The first ionization energy of Tl is 589 kJ/mol. Rb's first ionization energy is 403 kJ/mol. The first ionization energy of Fe is 762 kJ/mol. The first ionization energy of K is 419 kJ/mol. For At, the first ionization energy is 899 kJ/mol. In the gas phase, Cs has a first ionization energy of 376 kJ/mol as a free atom. The element Bk has a first ionization energy of 598 kJ/mol. What is the first ionization energy of Rh? It is 720 kJ/mol. For W, the first ionization energy is 759 kJ/mol. Zr has a first ionization energy of 640 kJ/mol.